Calculated properties

BiFe(AsO4)2 (I-4m2) by r2SCAN+U → ρ 5.93 g/cm³
Mg2Hg2ZnS5 (R3m), biaxially strained by -1.5% in the (11-20) plane by HSE06 → calculated Eg 1.49 eV
CsNiRhBr6 (P312) by r2SCAN+U+rVV10 → occupation n_5p per Cs atom 6.0, occupied Cs 5p band centre relative to the VBM -7.50 eV, occupation n_3d per Ni atom 8.3, occupied Ni 3d band centre relative to the VBM -3.59 eV, occupation n_4d per Rh atom 7.8, occupied Rh 4d band centre relative to the VBM -1.89 eV
Cd3Hg2Zn3S8 (P3m1), -3% biaxial strain in the (0001) plane by HSE06 → calculated smallest direct gap 1.488 eV, total energy per atom referenced to zero strain 14.35 meV atom⁻¹, average in-plane normal stress (+ tensile, − compressive) -3.341 GPa
Pa2PuO7 (R-3m) by r2SCAN → mean Bader charge on protactinium atoms 3.01 e, mean Bader charge on plutonium atoms 2.50 e, mean Bader charge on oxygen atoms -1.22 e
Pt3Ni5 (Cmmm), O_i (q = 0) center, 32 atoms per supercell by optPBE-vdW (remark: doubtful) → total magnetic moment per cell 16.25 Bohr magnetons
ordered Ba0.5Sr0.5Al (Cmcm) by r2SCAN+rVV10 → heat of formation -0.24 eV per atom
YCoAl (Pnma) by r2SCAN → shear modulus G 45.6 GPa, Young's modulus of elasticity 115 GPa, Poisson ratio 0.27, ρ 5.39 g/cm³, hydrostatic bulk modulus 82.4 GPa, AU 0.51
zinc indium telluride (I-4) by revPBE+D3 → calculated Eg 1.01 eV; vs lab value: band gap 1.4 eV (roughly, a direct gap, at an unstated temperature, by optical absorption)
marcasite-type iron diselenide (Pnnm), Br_Se center by r2SCAN with HSE06 band edges → ε(+/0) − Ev 0.86 eV, Ec − ε(+/0) 0.73 eV, ε(0/−) − Ev 1.32 eV, Ec − ε(0/−) 0.27 eV
CoCuSb (P4/nmm) by r2SCAN → density of states at the Fermi level with spin-orbit coupling 0.35 per eV per atom
Zr3RuSi3 (C2/m) by r2SCAN → mean distance between the ruthenium site and the 4 closest atoms 2.382 Å
Sc2Ni2In (Cmmm) by r2SCAN → N(EF) 0.58 per eV per atom
CaNiAsN (P4/nmm) by r2SCAN → N(EF) 0.29 per eV per atom
ZrWC2 (P3), vanadium at the Zr position (6-fold site), 1-in-9 replacement by r2SCAN+SOC → near-Fermi-level density of states (DOS, window half-width ≈ 0.4 eV) 0.384 states/eV per atom
Mn13Si3 (P4mm) by PBEsol+DMFT at 600 K with a fixed double counting → smaller of the magnetic-ion shares of the valence and conduction band edge states in DMFT, taken as 0 when no gap exists or a wide band sets it 0.00 %, DMFT average long-lived local moment per Mn atom 2.18 Bohr magnetons
orthorhombic LaRh(010)/tetragonal CuPN2(101) interface by r2SCAN+rVV10 with HSE06 band edges (remark: this method failed a lab check: a barrier's change between two metals on one substrate) → ΦBn 1.85 eV, ΦBp 1.44 eV
Ti3In2Al (P4/mmm) by MACE-MPA-0 (machine-learned potential) → lowest ω_opt(Γ) (< 0 if imaginary) 73.34 cm-1
Tl2InAlF6 (R-3) by r2SCAN → convex hull distance ΔE_hull 46 meV atom⁻¹, energy of cohesion 4.23 eV per atom, ρ 6.53 g/cm³, spin-orbit-corrected formation energy per atom -2.645 eV per atom
SrLaIr (P21/m) by HSE06 → near-Fermi-level density of states (DOS, window half-width ≈ 0.4 eV) 0.428 states/eV per atom
PtP2O6F2 (P-3) by HSE06 → electronic contribution to the dielectric constant 3.04, refractive index (RI) 1.74, Δn 0.215, electronic zero-frequency reflectivity R(0) 0.073, electronic contribution to the polarizability 13.1 Å³ per formula unit
PO2 (C2) by rVV10 → lowest ω_opt(Γ) (< 0 if imaginary) 27.25 cm-1
TlAgTe (Pnma) by r2SCAN+rVV10 → elastic constant C44 20.1 GPa, elastic constant C55 13.4 GPa, elastic constant C66 15.7 GPa
H-LaBO3 (P21/m), (001) surface, ending in 2 O over La, from the bulk band edges by r2SCAN → CBM depth below vacuum 1.02 eV